Computed values

| compound | symmetry | case | method | remark | result | lab value |
|---|---|---|---|---|---|---|
| HfTaZrSi6 (hafnium tantalum zirconium silicide) | P2 | - | PET-OMAD-S (machine-learned potential) | without LO-TO splitting | top zone-centre optical mode 366 cm⁻¹ | - |
| Fr3K2AgSbP | R3m | - | rSCAN | - | calculated minimum vertical band gap 1.416 eV | - |
| Bi2O3 | P42/nmc | - | r²SCAN | - | energy above the convex hull 13 meV per atom; cohesive energy of the solid 3.89 eV per atom; density 9.07 g cm⁻³; ΔE_f with SOC -1.099 eV per atom | Bi2O3 (P21/c): cohesive energy 1735.6 kJ/mol (298 K, enthalpy of atomisation at 298.15 K), formation enthalpy -573.9 kJ/mol; Bi2O3 (monoclinic, P21/c): density 9.04 g/cm³ |
| BaAmO3 (barium americium oxide) | Imma | - | r²SCAN | - | mean atomic volume 16.7 Å³/atom | - |
| W4PCl11 | P1 | - | r²SCAN+U+rVV10 | - | dE_g/dP -121 meV/GPa; calculated change in band gap per unit volumetric strain 1.91 eV; calculated V(∂E_g^dir/∂V) 1.82 eV; logarithmic derivative of the magnetic moment with respect to volume 0.26; modulus of hydrostatic compression 15.8 GPa | - |
| PtS2 (platinum sulfide) | R-3m | substitutional arsenic impurity at the sulfur site | r²SCAN+rVV10 with HSE06 band edges | further charges may be stable | luminescence band width at room temperature for capture of an electron by the defect with charge 0 0.18 eV | - |
| Ca2P2S6 | P21/c | hole transport | HSE06+SOC | - | (S²σ/τ)_max at room temperature 15 ×10¹⁰ W/(m K² s); (S²σ/τ)_max at T = 600 K 22 ×10¹⁰ W/(m K² s); (S²σ/τ)_max at T = 900 K 23 ×10¹⁰ W/(m K² s) | - |
| Cs2S2O6 | P63mc | - | r²SCAN | - | energy above the convex hull 18 meV per atom; cohesive energy of the solid 4.22 eV per atom; density 3.47 g cm⁻³ | Cs2S2O6 (hexagonal): density 3.503 g/cm³ (293 K, X-ray density) |
| Ag2MgAlTe4 | I-4 | - | r²SCAN+rVV10 | - | ε″ (interband, 3 eV) 2.3; ε″ (interband, 5 eV) 9.7 | - |
| TaVO4 | C2/m | - | r²SCAN+U | - | bulk-to-shear modulus ratio 2.84; compressional wave velocity 6.58 km/s; transverse sound velocity 3.22 km/s; average sound velocity 3.62 km/s; Debye temperature T_D 461 K; minimal lattice thermal conductivity (k_min) 1.3 W m-1 K-1 | - |
| Ti2Ta3Si4 | P21/c | - | r²SCAN | - | Ti 3d orbital occupancy per atom 3.0; DOS-weighted average of E − E_F over occupied Ti 3d states -2.20 eV; Ta 5d orbital occupancy per atom 4.3; DOS-weighted average of E − E_F over occupied Ta 5d states -3.16 eV; Si 3p orbital occupancy per atom 2.9; DOS-weighted average of E − E_F over occupied Si 3p states -4.17 eV | - |
| Sc6Pd5Ge | Immm | - | r²SCAN | - | elastic stiffness constant C44 40.5 GPa; elastic stiffness constant C55 26.8 GPa; elastic stiffness constant C66 43.3 GPa | - |
| monolayer SnO on Al(100) | - | - | r²SCAN+rVV10 | - | W_ad (unrelaxed) 0.511 J m⁻²; out-of-plane spacing between the 2D layer and the electrode 2.605 angstrom; contact work function 4.392 eV; ΔE_vac on adding the sheet -0.537 eV | - |
| ordered Hg0.5Cd0.5Te | P3m1 | tellurium monovacancy, site 1b at 1/3 2/3 0.87 | HSE | further charges may be stable | (2+/0) thermodynamic transition level above the valence band edge 0.58 eV; (2+/0) thermodynamic transition level below the conduction band edge 0.03 eV | - |
| Fe-Ru compound Fe3Ru | Pmmn | - | r²SCAN+SOC | - | Ru orbital moment for magnetization along the b axis 0.004 Bohr magnetons | - |
| FeGa2Ge (iron gallium germanide) | Cmcm | - | r²SCAN | - | mean atomic volume 15.3 Å³/atom | - |
| ordered Sr1.5Ca0.5Zn | P4mm | - | r²SCAN | - | elastic stiffness constant C11 46.3 GPa; elastic stiffness constant C12 8.1 GPa; elastic stiffness constant C13 11.2 GPa; elastic stiffness constant C33 37.1 GPa; elastic stiffness constant C44 12.4 GPa; elastic stiffness constant C66 15.6 GPa | - |
| Ti6Ga2N (titanium gallium nitride) | P-3m1 | double counting: fixed, bands: r2scan, kelvin: 600 | r²SCAN+DMFT at 600 K with a fixed double counting, paramagnetic | - | calculated paramagnetic-phase band gap from dynamical mean-field theory 0.0 eV; m*/m_band (DMFT) 1.27; γ per formula unit (DMFT) 25.0 mJ/(mol K²); largest persistent on-site moment along one axis in the paramagnetic DMFT solution 0.20 Bohr magnetons; largest DMFT instantaneous on-site magnetic moment (z component) 1.60 Bohr magnetons | - |
| AsO7Y3 | Cmcm | hole transport | HSE06+SOC | - | 600 K Seebeck coefficient when doped to 1e+18 carriers per cubic centimeter 657 μV K⁻¹; 600 K Seebeck coefficient when doped to 1e+19 carriers per cubic centimeter 459 μV K⁻¹; 600 K Seebeck coefficient when doped to 1e+20 carriers per cubic centimeter 266 μV K⁻¹; 600 K Seebeck coefficient when doped to 1e+21 carriers per cubic centimeter 105 μV K⁻¹ | - |
| LuGaB2O6 | R-3 | - | r²SCAN | - | mean atomic volume 9.9 Å³/atom | - |
| B3Ca4EuO10 | Cm | calcium vacancy (V_Ca) diffusion, ion charge: 2, path: the easiest that leads in all three directions | r²SCAN on a learned potential's paths | - | migration barrier E_m for 3D percolation 1.59 eV | - |
| AsBa2HgP | Cmc21 | - | r²SCAN+rVV10 | - | energy above the convex hull 4 meV per atom; cohesive energy of the solid 3.42 eV per atom; density 6.19 g cm⁻³; ΔE_f with SOC -1.070 eV per atom | - |
| In4PAsSb2 | R3m | - | PET-OMat-S+D3(BJ) (machine-learned potential) | metallic, and in good metals electrons carry most of the heat; the lattice part leaves out scattering by electrons, so may be too high | frequency of the lowest Γ-point optical mode (negative values denote imaginary frequencies) 22.82 cm⁻¹; mean κ_lat (T = 300 K) 5.356 W m-1 K-1; phonon thermal conductivity perpendicular to the c-axis at room temperature 6.061 W m-1 K-1; c-axis κ_lat at room temperature 3.947 W m-1 K-1; directionally averaged lattice thermal conductivity at room temperature without isotope scattering 5.367 W m-1 K-1 | - |
| V-Fe-Ni compound VFeNi6 | P4/mmm | - | r²SCAN | - | elastic stiffness constant C11 323 GPa; elastic stiffness constant C12 176 GPa; elastic stiffness constant C13 180 GPa; elastic stiffness constant C33 315 GPa; elastic stiffness constant C44 149 GPa; elastic stiffness constant C66 150 GPa | - |
| ordered Mg0.25Hg0.25Zn0.5S | R3m | - | HSE | - | calculated E_g 1.95 eV | - |
| Si32C28H40 glass (at.%, ρ = 1.766 g/cm³) | - | - | r²SCAN+rVV10 | a learned potential made the glass | Young's modulus 69.077 GPa; average bond distance 1.895 angstrom; formation energy per atom 0.011 eV per atom; pressure (p) -1.839 GPa | - |
| wurtzite BP | - | -0.8% uniaxial strain along [0001] | PET-OMAD-S+D3(BJ) (machine-learned potential) | - | mean κ_lat (T = 300 K) 503.1 W m-1 K-1; phonon thermal conductivity perpendicular to the c-axis at room temperature 540.6 W m-1 K-1; c-axis κ_lat at room temperature 428.2 W m-1 K-1; directionally averaged lattice thermal conductivity at room temperature without isotope scattering 551.6 W m-1 K-1 | unstrained BP (F-43m): thermal conductivity 350 W/(m K) (300 K); unstrained BP (zincblende, F-43m): thermal conductivity 4.6 W/(cm K) |
| EuCd2P2 (europium cadmium phosphide) | P-3m1 | - | revPBE | - | formation energy per atom -0.61 eV per atom | - |
| MgNi2Te3 | P6322 | +1.6% biaxial strain in the (0001) plane, other dimensions held | WC | - | N(E) within ~0.4 eV of E_F 0.676 states/eV per atom | - |
| MgMo2O5 (magnesium molybdenum oxide) | Cmcm | - | r²SCAN+U | - | size of the Mo NMR quadrupolar coupling C_Q 7.31 MHz; highest NQR transition frequency for Mo 2.18 MHz | - |
| B4H16NaYb | C2/c | - | r²SCAN shifted to the HSE06 gap | - | direct absorption edge (α = 1 μm⁻¹) 4.31 eV; calculated absorption onset relative to the band gap 0.02 eV; direct absorption edge (α = 10 μm⁻¹) 5.63 eV; direct-transition absorption coefficient α(589 nm) 0.00 per μm; ideal solar conversion efficiency of a 0.5 micron thick PV cell without phonon-assisted absorption 0.0 % | - |
| beta-Ga2O3 | C2/m | - | r²SCAN+rVV10 | - | magnetic moment per atom 0.00 μB/atom | - |